Calculated properties

Compound; Space group; Case; measured; Functional; Remark; Result
Al2 Pd1 Sr2; C2/c, no. 15; -; -; r2SCAN meta-GGA; -; "strontium electric field gradient (Vzz) 6.12 ×10²¹ V/m²; Sr-site field-gradient asymmetry parameter 0.96; absolute value of the nuclear quadrupole coupling constant of strontium 45.1 MHz; highest NQR transition frequency for Sr 6.93 MHz; palladium electric field gradient (Vzz) 7.49 ×10²¹ V/m²; Pd-site field-gradient asymmetry parameter 0.91"
Al1 K2 Li1 P2; Ibam, no. 72; potassium-on-lithium antisite, in the growth limit that most favours this defect; -; r²SCAN with HSE06 band edges; -; formation energy in the 0 charge state with the Fermi level at the valence band maximum 1.27 eV
In2 Ni2 O7; Fd-3m, no. 227; -; -; B3LYP; -; theoretical band gap 2.65 eV
HfZr6N7; R-3m; at 12 GPa; -; DFT (PBEsol); -; D(E) averaged from about 0.4 eV below to about 0.4 eV above EF 0.310 states/eV per atom
Ac1 B1 Ge1 O5; P3121, no. 152; -; -; r2SCAN meta-GGA; -; "mean Bader charge on actinium atoms 2.41 e; mean Bader charge on germanium atoms 2.45 e; mean Bader charge on boron atoms 2.44 e; mean Bader charge on oxygen atoms -1.46 e"
Hg1 Mn6 Se7; I-4m2, no. 119; -; -; MACE-MPA-0 (machine-learned potential); without LO-TO splitting; top zone-centre optical mode 196 1/cm
Br8 Fe2 Rh1; Cm, no. 8; -; -; HSE06 hybrid DFT; -; theoretical band gap 1.46 eV
MnAl2H5; I4mm; -; -; r²SCAN + spin-orbit coupling; -; "spin-splitting energy ΔE (VB) 0.00 meV; valence-band linear Rashba/Dresselhaus spin-splitting coefficient 0.08 eV Å; energy separation of the spin-split conduction bands 12 meV"
B1 Sb1; P63mc, no. 186; -; -; optB88-vdW; -; V/N 18.7 Å3/atom
Al1 Pt1 Ru1 Zn1; F-43m, no. 216; (110) surface, 8.5 Å thick layer; -; HSE06 hybrid DFT; doubtful; D(E) averaged from about 0.2 eV below to about 0.2 eV above EF 0.422 states/eV per atom
c-Si; -; molybdenum at an interstitial site, in the growth limit that most favours this defect; -; r²SCAN with HSE06 band edges; -; "formation energy in the +3 charge state with the Fermi level at the valence band maximum 4.23 eV; formation energy in the +2 charge state with the Fermi level at the valence band maximum 3.30 eV; formation energy in the +1 charge state with the Fermi level at the valence band maximum 3.29 eV; formation energy in the 0 charge state with the Fermi level at the valence band maximum 3.71 eV; formation energy in the -1 charge state with the Fermi level at the valence band maximum 4.97 eV; formation energy in the -2 charge state with the Fermi level at the valence band maximum 6.70 eV"
TiAu2Sn; P4/mmm; neutral Sn vacancy, 32-atom cell; -; r2SCAN meta-GGA; -; "mean radial shift ⟨Δr⟩ of the defect's first neighbours (negative if inward) -0.122 Å; greatest distance moved by any host atom 0.162 Å"
F-43m GaAs(110) on Fd-3m Ge(110); -; -; -; r²SCAN+rVV10; -; "work of separation (WoS) 2.10 J/m²; shortest interatomic distance across the interface 2.44 Å; interface dipole Δ -0.14 eV"
Heusler TiCu2Al; -; biaxially strained by +2% in the (110) plane; -; DFT-LDA; -; theoretical band gap 0.00 eV
ZrIr2; I41/amd; -; -; r2SCAN meta-GGA; -; "G-modulus 120 GPa; E 311 GPa; Poisson's ratio 0.29; ρ 16.3 g/cm³; bulk modulus −V(∂P/∂V) 250 GPa; universal anisotropy 0.17"
Cd4 S2 Se1 Te1; R3m, no. 160; uniaxial strain ε = -0.75% along [1-100]; -; DFT (PBEsol); -; softest optical mode frequency at q = 0 (negative if unstable) 23.66 1/cm
Ga4 Ni2 Rh1 Y1; R-3m, no. 166; -; -; r2SCAN meta-GGA; -; bulk resistivity times mean free path along the axis where the product is largest 28.9 ×10⁻¹⁶ Ω m²
Ag1 Ge1 La3 S7; P63, no. 173; -; band gap = 2.5 eV (hexagonal); HSE06 hybrid DFT; -; theoretical band gap 2.82 eV
Rb2PaWO6; Fm-3m; -; -; r2SCAN meta-GGA; -; "Drude plasma frequency 1.72 eV; root-mean-square Fermi velocity 1.83 ×10⁵ m/s; ρ0 × λ 32.9 ×10⁻¹⁶ Ω m²; transport spin polarization 100 %"
WCrIr6; P-6m2; -; -; r²SCAN + spin-orbit coupling; -; "chromium orbital moment m_orb for S ∥ c 0.092 μB; Cr orbital magnetic moment (spin quantization axis along a) 0.115 μB"
CrB-type NiB (110)/cubic K2O (111) interface; -; -; -; r²SCAN+rVV10; this method failed a lab check: work of separation; work of interfacial separation 0.71 J/m²
amorphous Si68Al18Ca14 oxynitride with 25% N; -; -; -; r2SCAN meta-GGA; a learned potential made the glass; static relative permittivity 7.021
Ag1 F5 Zn1; P-1, no. 2; -; -; HSE06 hybrid DFT; -; theoretical band gap 1.43 eV
K3 Nb1 O8; I-42m, no. 121; conduction electrons; -; r²SCAN + spin-orbit coupling; -; "thermoelectric power at 900 K and a carrier density of 1e+18 cm⁻³ -748 μV K⁻¹; thermoelectric power at 900 K and a carrier density of 1e+19 cm⁻³ -550 μV K⁻¹; thermoelectric power at 900 K and a carrier density of 1e+20 cm⁻³ -352 μV K⁻¹; thermoelectric power at 900 K and a carrier density of 1e+21 cm⁻³ -153 μV K⁻¹"
Be2 Cl6 K1 Li1; R-3, no. 148; -; -; r²SCAN+rVV10; -; "Be-site field-gradient asymmetry parameter 0.00; absolute value of the nuclear quadrupole coupling constant of beryllium 1.26 MHz; highest NQR transition frequency for Be 0.630 MHz; chlorine electric field gradient (Vzz) 9.10 ×10²¹ V/m²; Cl-site field-gradient asymmetry parameter 0.52; absolute value of the nuclear quadrupole coupling constant of chlorine 18.0 MHz"
Ag2 Mn1 S4 Sb1; I-42m, no. 121; -; -; DFT-LDA; -; theoretical band gap 0.00 eV
RbBe2(BO3)F2; R32; -; size of the birefringence = 0.078 (at 400 nm); HSE06 hybrid DFT; -; "optical dielectric constant 2.13; refr. index 1.46; birefringence Δn 0.073; below-bandgap Fresnel reflectance 0.035; high-frequency polarizability α∞ 7.34 Å³ per formula unit"
Ag2 Ba3 Sn7; Cmmm, no. 65; -; -; r2SCAN meta-GGA; -; "ε2^inter(3 eV) 12; ε2^inter(5 eV) 4.7"
SrNi2V2O8·2H2O; C2/m, no. 12; -; -; HSE06 hybrid DFT; -; theoretical band gap 4.26 eV
Ag4Mn3Te8; R-3m; -; -; r²SCAN+rVV10; -; D(EF) 0.52 per eV per atom
F7 Fr2 W1; C2/c, no. 15; -; -; HSE06 hybrid DFT; -; theoretical minimum direct band gap 2.18 eV
infinite-layer CaCuO2; -; -; -; r²SCAN+U; -; "per-atom electron population of the occupied Cu(3d) states 9.2; VBM-referenced center of mass of the occupied Cu 3d partial DOS -4.10 eV; per-atom electron population of the occupied O(2p) states 5.3; VBM-referenced center of mass of the occupied O 2p partial DOS -2.64 eV"